Simulation summary

Hf$_4$CoSi [I422, #97] / DFT (r2SCAN) / principal EFG component V$_{zz}$ at the Hf site 16.2 ×10²¹ V/m² / hafnium electric field gradient (EFG) asymmetry parameter 0.27 / Hf NQCC (absolute value) 1318 MHz / highest-frequency Hf NQR line 280 MHz / principal EFG component V$_{zz}$ at the Co site -1.38 ×10²¹ V/m² / cobalt electric field gradient (EFG) asymmetry parameter 0.06
TiWCl6 [P-31m] / r2SCAN+U+rVV10 / heat of formation -1.46 eV/atom
HoNiGa [Pnma, #62] / DFT (r2SCAN) / Ga NQCC (absolute value) 23.9 MHz / highest-frequency Ga NQR line 12.0 MHz
Y$_3$Zr$_2$Sb$_3$ [P6$_3$/mcm, #193] / DFT (PBEsol) / K$_0$ 90 GPa
AgScS$_2$ [P$\bar{3}$m1, #164] / r2SCAN + SOC (remark: The undoped crystal's own electrons and holes change the coefficient by 10 μV/K or more up to 10¹⁸ per cm³ at 900 K, and the second set's often at heavier doping and lower temperature too. Those values hang on the gap, and on giving electrons and holes the same relaxation time. r2SCAN usually makes a gap too narrow. HSE06 gives these bands a gap of 1.91 eV) / intrinsic electrical conductivity divided by the relaxation time at 600 K 5e-05 ×10¹⁸ per Ω m s / intrinsic electrical conductivity divided by the relaxation time at 900 K 0.0070 ×10¹⁸ per Ω m s
Nb4NiB [P4/mcc] / DFT (r2SCAN) / single-crystal elastic constant C11 344 GPa / single-crystal elastic constant C12 152 GPa / single-crystal elastic constant C13 142 GPa / single-crystal elastic constant C33 356 GPa / single-crystal elastic constant C44 122 GPa / single-crystal elastic constant C66 98.1 GPa
ordered Mg$_{0.5}$Zn$_{0.5}$S [P$\bar{4}$m2, #115], Al$_\text{Mg}$ defect, at the allowed chemical potentials that minimize its formation energy / r2SCAN with HSE06 band edges / formation energy with the Fermi level at midgap -0.61 eV
Y2HfAl9 [P4/mmm] / DFT (r2SCAN) / ρλ along the worst axis 22.6 ×10⁻¹⁶ Ω m²
Na$_3$PdIn$_2$O$_6$ [C2/m, #12] / r2SCAN shifted to the HSE06 gap / calculated absorption onset relative to the band gap 0.12 eV / absorption threshold for vertical transitions at α = 10 μm⁻¹ 2.63 eV / absorption coefficient at 589 nm from direct transitions 0.00 per μm / limiting efficiency of a 0.5-micrometre-thick solar cell based on the direct absorption spectrum 9.0 %
film of ScPd$_3$(110) (Pm$\bar{3}$m) on Cu$_2$GeSe$_3$(010) (Cc) / r2SCAN+rVV10 / shortest nearest-neighbour distance across the interface 2.43 Å / dipole-induced potential shift at the interface -0.69 eV
KPbCoBr$_5$ [C2/c, #15] / r2SCAN+U+rVV10 / heat of formation -1.10 eV/atom
CsKZrSe$_3$ [C2/c, #15] / r2SCAN+rVV10 / average Bader volume of Cs 41.2 Å^3 / average Bader volume of K 22.3 Å^3 / average Bader volume of Zr 15.1 Å^3 / average Bader volume of Se 42.7 Å^3
Sr$_2$OTe [P4/nmm, #129] / DFT (PBEsol) / K$_0$ 47 GPa
Ag$_3$TaI$_2$F$_6$ [C2/m, #12] / r2SCAN shifted to the HSE06 gap / absorption threshold for vertical transitions at α = 1 μm⁻¹ 4.32 eV / calculated absorption onset relative to the band gap 0.80 eV / absorption threshold for vertical transitions at α = 10 μm⁻¹ 4.84 eV / absorption coefficient at 589 nm from direct transitions 0.00 per μm / limiting efficiency of a 0.5-micrometre-thick solar cell based on the direct absorption spectrum 0.1 %
BiCuO$_2$ [C2/m, #12] / DFT (r2SCAN) / energy separation ΔE to the next valence band 0.03 eV
Tl$_3$ScNp$_2$Te$_6$ [C2/m, #12] / r2SCAN+rVV10 / Np-projected spin moment magnitude from a calculation with spin-orbit coupling 3.68 Bohr magnetons
RuCo$_4$Ni [Amm2, #38], (110) facet, 5.3 Å slab / hybrid DFT (HSE06) / magnetic moment per atom 1.85 Bohr magnetons per atom
Na$_3$AgBr$_3$I [Cm, #8] / r2SCAN+SOC / heat of formation -1.41 eV/atom
LaAl$_3$ [Pmmn, #59] / DFT (r2SCAN) / N(E) within ~0.2 eV of E$_F$ 0.325 states/eV per atom / ΔE relative to P63/mmc 54.82 meV/atom
Na2UTiSe4 [P2/m] / DFT (r2SCAN) / U-projected spin moment magnitude from a calculation with spin-orbit coupling 2.15 Bohr magnetons / Ti-projected spin moment magnitude from a calculation with spin-orbit coupling 1.28 Bohr magnetons / net spin moment μ$_S$ from a spin-orbit calculation 3.90 μB per formula unit
Ca$_2$Rh$_5$InP$_2$ [P4/mbm, #127] / DFT (r2SCAN) / G 62.2 GPa / modulus of elasticity in tension 162 GPa / ν 0.30 / D$_{calc}$ 7.84 g cm⁻³ / B 135 GPa / elastic anisotropy index Aᵁ 0.10
BaSbSe$_2$F [Pmn2$_1$, #31] / r2SCAN+rVV10 / volume per atom 26.9 Å³ per atom; vs measured: BaSbSe2F (P-1): volume = 26.88 Å³/atom (293 K, diffraction)
Mg$_5$VO$_6$ [C2/m, #12] / r2SCAN+U / calculated bandgap energy 2.74 eV
Zr$_3$NiRhPdAl$_3$ [P$\bar{6}$, #174], (11$\bar{2}$0) facet, outermost layer Al, subsurface Zr / DFT (r2SCAN) / workfunction 3.76 eV